{"formula": "InRhNb", "sg": "Immm", "xc": "r²SCAN", "ωp [eV]": 4.01, "RMS Fermi velocity [×10⁵ m/s]": 5.12, "bulk resistivity × electron mean free path [×10⁻¹⁶ Ω m²]": 16.9, "minimum plasma frequency [eV]": 3.16, "plasma frequency along the direction where it is highest [eV]": 5.14, "ρλ along the most favorable axis [×10⁻¹⁶ Ω m²]": 12.3}
{"formula": "In2BaP2(10-1) slab", "sg": "P21/m", "case": "In-terminated, with 2 P beneath", "xc": "r²SCAN+rVV10", "isotropic part of the surface stress tensor (positive for tension) [N/m]": 0.2}
{"formula": "ordered NiGe0.5Si0.5", "sg": "Pmn21", "xc": "r²SCAN", "unscreened plasma frequency [eV]": 5.3, "square root of the mean-square Fermi velocity [×10⁶ m/s]": 0.72, "N_↑(EF) + N_↓(EF) [per eV per atom]": 0.26, "λ": 0.24, "transport e-ph coupling strength (λtr)": 0.28, "phonon energy ħω where cumulative λtr(ω) reaches λtr/2 [meV]": 18}
{"formula": "PbTlCaNa", "sg": "F-43m", "xc": "r²SCAN", "reflectance at 450 nm [%]": 75, "reflectance at 550 nm [%]": 86, "reflectance at 633 nm [%]": 89, "reflectance at 650 nm [%]": 89}
{"formula": "Y2CaTe2Se2", "sg": "P2/m", "case": "calculated at 600 K", "xc": "r²SCAN+rVV10", "phonon frequency below which 50% of the heat is carried for a grain size of 100 nm [cm-1]": 56, "phonon frequency below which 90% of the heat is carried for a grain size of 100 nm [cm-1]": 138}
{"formula": "GaN–a-Si0.8Al0.2O1.9 interface", "xc": "r²SCAN with hybrid band edges", "remark": "a learned potential made the glass; this method failed a lab check: barrier for electrons", "CBO (insulator relative to the semiconductor) [eV]": 3.69}
{"formula": "Mg6S5Se", "sg": "R3m", "xc": "GGA-PBEsol", "mean atomic volume [A^3/atom]": 23.1}
{"formula": "MgSiAsP", "sg": "I212121", "case": "Si vacancy, at the allowed chemical potentials that minimize its formation energy", "xc": "r²SCAN with HSE06 band edges", "remark": "further charges may be stable", "defect formation energy E^f for a mid-gap Fermi level [eV]": 2.54}
{"formula": "a-SnO2-MgO-SiO2 (21 mol% MgO and 20 mol% SiO2, balance SnO2)", "xc": "r²SCAN with HSE06's shift", "remark": "a learned potential made the glass", "calculated optical band gap (Tauc) [eV]": 3.110, "RI at 633 nm": 1.884}
{"formula": "C4H8N10O8", "sg": "P-1", "case": "-3% biaxial strain in the (001) plane", "xc": "rVV10", "strain energy [meV per atom]": 2.165, "mean in-plane normal stress in the tension-positive convention [GPa]": -1.062}
{"formula": "Al3As2Sb", "sg": "P3m1", "case": "(0001)-plane biaxial strain: +1%", "xc": "GGA-PBEsol", "calculated smallest valence-to-conduction band gap at the same k-point [eV]": 0.614}
{"formula": "CaScO4B(010) slab", "sg": "Pnma", "case": "terminated by half a plane of CaScO4B, with CaScO4B beneath", "xc": "r²SCAN", "lowest empty surface level below the bottom of the conduction band [eV]": 0.40, "isotropic part of the surface stress tensor (positive for tension) [N/m]": 0.4}
{"formula": "ZrY2Cs2Se6", "sg": "C2/m", "xc": "r²SCAN+rVV10", "electron effective mass for density of states calculations [m0]": 0.98, "electron effective density of states (Nc) at 300 K [per cm³]": 2.4e+19, "splitting between the lowest and second-lowest conduction bands [eV]": 0.27, "hole eff. mass [m0]": 0.70, "density-of-states mass md* for holes [m0]": 1.7, "valence-band effective DOS at 300 K [per cm³]": 5.7e+19}
{"formula": "wurtzite GaN", "sg": "P63mc", "case": "Fe on Ga's site next to interstitial Ga", "xc": "HSE", "remark": "Fe_Ga–Ga_i(+2) has rearranged away from the named sites", "magnetic moment (q = +2) [μ_B]": 4}
{"formula": "PtLaP", "sg": "I41md", "xc": "r²SCAN", "remark": "doubtful: two programs disagree under PBEsol", "product of resistivity and electron mean free path along the c direction [10⁻¹⁶ Ω m²]": 60.21}
{"formula": "TiFeBiSrO6", "sg": "R3", "xc": "r²SCAN+U", "mean atomic volume [A^3/atom]": 12.4}
{"formula": "Al2ScLa", "sg": "P4/mmm", "xc": "HSE", "minimum optical phonon frequency ω_min at the Γ point (imaginary modes negative) [cm-1]": 113.7}
{"formula": "ordered Hf0.5Ti0.5O2", "sg": "P-1", "case": "calculated at 600 K", "xc": "r²SCAN", "50% quantile of the κL-weighted phonon frequency distribution [cm-1]": 72, "90% quantile of the κL-weighted phonon frequency distribution [cm-1]": 391}
{"formula": "Rh3SmC", "sg": "Pm-3m", "case": "valence-band holes", "xc": "r²SCAN with spin–orbit coupling", "remark": "The undoped crystal's own electrons and holes change the coefficient by 10 μV/K or more up to 10²⁰ per cm³ at 300 K, up to 10²¹ at 600 K and up to 10²¹ at 900 K, and the second set's often at heavier doping and lower temperature too. Those values, of which some even have their sign reversed, hang on the overlap, and on giving electrons and holes the same relaxation time. r2SCAN can close a real gap. In the DFT code and without spin-orbit coupling, HSE06 gives these bands no gap", "Seebeck coefficient at 600 K and a carrier concentration of 1e+18 cm⁻³ [μV/K]": -12, "Seebeck coefficient at 600 K and a carrier concentration of 1e+19 cm⁻³ [μV/K]": -12, "Seebeck coefficient at 600 K and a carrier concentration of 1e+20 cm⁻³ [μV/K]": -12, "Seebeck coefficient at 600 K and a carrier concentration of 1e+21 cm⁻³ [μV/K]": 3}
{"formula": "La2RhCu4Ga3", "sg": "P-4m2", "xc": "r²SCAN", "Im ε_inter at ħω = 0.5 eV": 88, "Im ε_inter at ħω = 0.75 eV": 59, "Im ε_inter at ħω = 1 eV": 33, "Im ε_inter at ħω = 1.25 eV": 28, "Im ε_inter at ħω = 1.5 eV": 21, "Im ε_inter at ħω = 2 eV": 13}
{"formula": "SnIn2Se4", "sg": "C2/m", "xc": "r²SCAN+rVV10", "remark": "has imaginary modes; may be too low, without LO-TO splitting", "ω_max [cm-1]": 207}
{"formula": "BiCl3", "sg": "Pnma", "xc": "r²SCAN+rVV10", "mean atomic volume [A^3/atom]": 26.0, "lab value": "BiCl3 (Pna21): volume 27.58 Å³/atom (diffraction)"}
{"formula": "PtAgBi2O6", "sg": "R3", "case": "N substituting for O (4-fold site), 1 in 18", "xc": "r²SCAN", "energy of substitution [eV]": 3.18}
{"formula": "PdIrSi", "sg": "F-43m", "xc": "r²SCAN", "B0 [GPa]": 229}
{"formula": "MgY2Te4", "sg": "R-3m", "xc": "BEEF-vdW", "elastic modulus C13 [GPa]": 4.66, "elastic modulus C33 [GPa]": 17.69, "elastic modulus C44 [GPa]": 4.94, "Poisson's ratio (Voigt–Reuss–Hill average)": 0.232}
{"formula": "Y2Mg2Fe", "sg": "I4/mmm", "xc": "r²SCAN", "electric field gradient Vzz at Fe [×10²¹ V/m²]": -7.06, "(Vxx − Vyy)/Vzz at the Fe site": 0.00}
{"formula": "WLa3C3", "sg": "Cmcm", "xc": "r²SCAN", "worst-axis resistivity scaling figure of merit ρ0 × λ [×10⁻¹⁶ Ω m²]": 98.3}
{"formula": "Pd2GeO6", "sg": "C2/m", "case": "ultrathin sheet, number of layers: 1", "xc": "GGA-PBEsol", "surface electron affinity (EA) [eV]": 6.33}
{"formula": "Pd4Ge", "sg": "Cmmm", "xc": "r²SCAN", "reflectance at 450 nm [%]": 52, "reflectance at 550 nm [%]": 54, "reflectance at 633 nm [%]": 56, "reflectance at 650 nm [%]": 56}
{"formula": "VMoP2", "sg": "P63/mmc", "xc": "DFT-LDA", "calculated band gap Eg [eV]": 0.00}
{"formula": "tetragonal PdSe(110) covered by olivine-type Ca2GeO4(100)", "xc": "r²SCAN+rVV10", "interfacial work of separation [J m-2]": 0.25}
{"formula": "CoIr2S5", "sg": "P63/mmc", "xc": "r²SCAN+rVV10", "ρ [g cm⁻³]": 7.71, "E_compound − E_competing phases [meV per atom]": 124, "energy of cohesion [eV/atom]": 4.86, "density of states at the Fermi energy [per eV per atom]": 0.41}